Calculated properties

NiF₃ (nickel trifluoride) [R-3] | harmonic phonons (r²SCAN, with PBE+U's Born charges) | ratio of the lowest phonon gap's upper edge to its lower (1 if there is no gap) by r2SCAN: 1.09 | zero-point energy by r2SCAN: 61.9 meV per atom | vibrational entropy at 298 K by r2SCAN: 77.2 J/(mol K) | harmonic heat capacity at 298 K by r2SCAN: 79.2 J/(mol K)
cubic SrF2 [Fm-3m], at 3 GPa | DFT-PBEsol | lowest optical phonon at the zone centre (negative if imaginary): 234.6 cm⁻¹ | mean linear thermal expansion coefficient at 300 K: 14.65 10⁻⁶/K | mean Grüneisen parameter at 300 K: 1.573 | heat capacity at constant pressure at 300 K: 68.58 J/(mol K) | entropy at 298.15 K: 78.42 J/(mol K) [lab value: SrF2 (Fm-3m) at ambient pressure: heat capacity = 68.4 J/(mol K) (274 K); SrF2 (cubic, Fm-3m) at ambient pressure: standard entropy = 82 J/(mol K); SrF2 (fluorite, Fm-3m) at ambient pressure: linear thermal expansion coefficient = 18 10⁻⁶/K (300 K), Grüneisen parameter = 1.62 (thermal expansion data)]
NaSnAs [P63mc] | PBEsol, quasi-harmonic to first order, at constant pressure | heat capacity at constant pressure at 300 K by PBEsol: 73.5 J/(mol K)
chalcopyrite lithium gallium telluride (LiGaTe2) [I-42d] | PET-OMAD-S (machine-learned potential) | mean linear thermal expansion coefficient at 300 K: 16.65 10⁻⁶/K | mean Grüneisen parameter at 300 K: 1.053 | heat capacity at constant pressure at 300 K: 94.40 J/(mol K) | entropy at 298.15 K: 154.08 J/(mol K) [lab value: linear thermal expansion coefficient = 9.8 10⁻⁶/K (chalcopyrite, 303 to 563 K, variable-temperature powder XRD)]
Nb₅B₃C [Cmcm] | a learned potential, quasi-harmonic to first order, at constant pressure, on a structure that the potential relaxed and DFT didn't | heat capacity at constant pressure at 300 K by a learned potential: 171.0 J/(mol K)
HfGe [Cmcm], element: Ge | PBEsol, harmonic, at constant volume | harmonic heat capacity at 298 K by PBEsol: 47.2 J/(mol K)
AlKSiO₄ [I-4] | a learned potential, harmonic, on a structure that the potential relaxed and DFT didn't | ratio of the lowest phonon gap's upper edge to its lower (1 if there is no gap) by a learned potential: 1.02 | zero-point energy by a learned potential: 86.2 meV per atom | vibrational entropy at 298 K by a learned potential: 130.9 J/(mol K) [lab value: AlKSiO4 (kaliophilite): standard entropy = 31.85 cal/(mol K) (298 K)]
AuScGe [P-6m2], element: Au | PBEsol, harmonic, at constant volume | harmonic heat capacity at 298 K by PBEsol: 71.1 J/(mol K)
zinc-blende ZnS [F-43m] | PET-OMAD-S (machine-learned potential) | mean linear thermal expansion coefficient at 300 K: 6.240 10⁻⁶/K | mean Grüneisen parameter at 300 K: 0.731 | heat capacity at constant pressure at 300 K: 45.22 J/(mol K) | entropy at 298.15 K: 58.96 J/(mol K) [lab value: linear thermal expansion coefficient = 6.6 10⁻⁶/K (zinc blende, 298 K), Grüneisen parameter = -0.14 (zincblende, low-temperature limit, from thermal expansion), heat capacity = 46 J/(mol K) (298.15 K, evaluated table of thermochemical data), standard entropy = 57.7 J/(mol K) (298 K, more stable of two crystalline forms)]
NbTiC₂ [P4/mmm] | PET-OMAD-S (machine-learned potential) | mean linear thermal expansion coefficient at 300 K: 7.074 10⁻⁶/K | mean Grüneisen parameter at 300 K: 1.910 | heat capacity at constant pressure at 300 K: 72.80 J/(mol K) | entropy at 298.15 K: 61.12 J/(mol K)
wurtzite aluminum arsenide (AlAs) [P6₃mc] | PET-OMAD-S (machine-learned potential) | entropy at 298.15 K: 56.92 J/(mol K) [lab value: AlAs (cubic, F-43m): standard entropy = 60.2 J/(mol K) (298 K)]
chalcopyrite silver aluminum sulfide (AgAlS2) | PET-OMAD-S (machine-learned potential) | lowest optical phonon at the zone centre (negative if imaginary): 35.30 cm⁻¹ | mean linear thermal expansion coefficient at 300 K: 3.661 10⁻⁶/K | mean Grüneisen parameter at 300 K: 0.443 | heat capacity at constant pressure at 300 K: 88.12 J/(mol K) | entropy at 298.15 K: 126.44 J/(mol K)
CoTc₆Ge [P-6m2] | PBEsol, harmonic | ratio of the lowest phonon gap's upper edge to its lower (1 if there is no gap) by PBEsol: 1 | zero-point energy by PBEsol: 34.8 meV per atom | vibrational entropy at 298 K by PBEsol: 236.0 J/(mol K)
purple plague (AuAl₂) [Fm-3m], element: Al | r²SCAN, harmonic | ratio of the lowest phonon gap's upper edge to its lower (1 if there is no gap) by r2SCAN: 1.68 | zero-point energy by r2SCAN: 37.9 meV per atom | vibrational entropy at 298 K by r2SCAN: 89.1 J/(mol K) | mean frequency of Al's vibrations by r2SCAN: 254 cm⁻¹ | mean force constant of Al by r2SCAN: 106 N/m | root-mean-square displacement of Al along one axis at 0 K by r2SCAN: 0.052 Å
rock-salt silver bromide (AgBr), at a pressure of 8 GPa | PET-OMAD-S (machine-learned potential) | mean linear thermal expansion coefficient at 300 K: 14.73 10⁻⁶/K | mean Grüneisen parameter at 300 K: 1.968 | heat capacity at constant pressure at 300 K: 49.98 J/(mol K) | entropy at 298.15 K: 95.20 J/(mol K) [lab value: AgBr (Fm-3m) at ambient pressure: Grüneisen parameter = 2.05 (298 K), heat capacity = 52.38 J/(mol K) (298 K), standard entropy = 107.1 J/(mol K) (298.15 K); AgBr (cubic, Fm-3m) at ambient pressure: linear thermal expansion coefficient = 33.8 10⁻⁶/K]
half-Heusler HfIrSb [F-43m], element: Sb | PBEsol, harmonic | ratio of the lowest phonon gap's upper edge to its lower (1 if there is no gap) by PBEsol: 1.05 | zero-point energy by PBEsol: 26.9 meV per atom | vibrational entropy at 298 K by PBEsol: 107.4 J/(mol K) | mean frequency of Sb's vibrations by PBEsol: 160 cm⁻¹ | mean force constant of Sb by PBEsol: 195 N/m | root-mean-square displacement of Sb along one axis at 0 K by PBEsol: 0.0311 Å
MgCaAg₂Cl₆ [R-3], temperature: 300 | PET-OMAD, anharmonic (SCPH), at 300 K (on a structure that the potential relaxed and DFT didn't) | volume at 300 K by SCPH in a learned potential: 23.47 Å³ per atom | vibrational entropy at 300 K by SCPH in a learned potential: 393 J/(mol K)
InBP2 [R3m] | PET-OMAD-S (machine-learned potential) | lowest optical phonon at the zone centre (negative if imaginary): 102.4 cm⁻¹ | mean linear thermal expansion coefficient at 300 K: 4.678 10⁻⁶/K | thermal expansion coefficient across the c axis at 300 K: 5.683 10⁻⁶/K | thermal expansion coefficient along the c axis at 300 K: 2.669 10⁻⁶/K | mean Grüneisen parameter at 300 K: 0.620 | heat capacity at constant pressure at 300 K: 81.04 J/(mol K)
Ru₂Ba₂B₂H [P-4m2] | PET-OMAD, harmonic, at constant volume, on a structure that the potential relaxed and DFT didn't | harmonic heat capacity at 298 K by a learned potential: 137.2 J/(mol K)
Ni₂CaSi₂ [I4/mmm] | PET-OMAD-S (machine-learned potential) | lowest optical phonon at the zone centre (negative if imaginary): 135.4 cm⁻¹ | mean linear thermal expansion coefficient at 300 K: 13.83 10⁻⁶/K | mean Grüneisen parameter at 300 K: 1.802 | heat capacity at constant pressure at 300 K: 113.65 J/(mol K) | entropy at 298.15 K: 131.50 J/(mol K)
α-Zr₂N₂S, element: N | r²SCAN+rVV10, harmonic | ratio of the lowest phonon gap's upper edge to its lower (1 if there is no gap) by r2SCAN: 1.08 | zero-point energy by r2SCAN: 64.7 meV per atom | vibrational entropy at 298 K by r2SCAN: 96.0 J/(mol K) | harmonic heat capacity at 298 K by r2SCAN: 96.5 J/(mol K) | mean frequency of N's vibrations by r2SCAN: 539 cm⁻¹ | root-mean-square displacement of N along one axis at 298 K by r2SCAN: 0.067 Å
AlHSe [P2₁/m] | PET-MAD, harmonic, at constant volume, on a structure that the potential relaxed and DFT didn't | harmonic heat capacity at 298 K by a learned potential: 51.3 J/(mol K)
BePt₂Mg [P4/mmm], element: Pt | a learned potential, harmonic, at constant volume, on a structure that the potential relaxed and DFT didn't | harmonic heat capacity at 298 K by a learned potential: 88.4 J/(mol K)
MgHo₃C [Pm-3m] | PBEsol, quasi-harmonic to first order, at constant pressure | heat capacity at constant pressure at 300 K by PBEsol: 121.5 J/(mol K)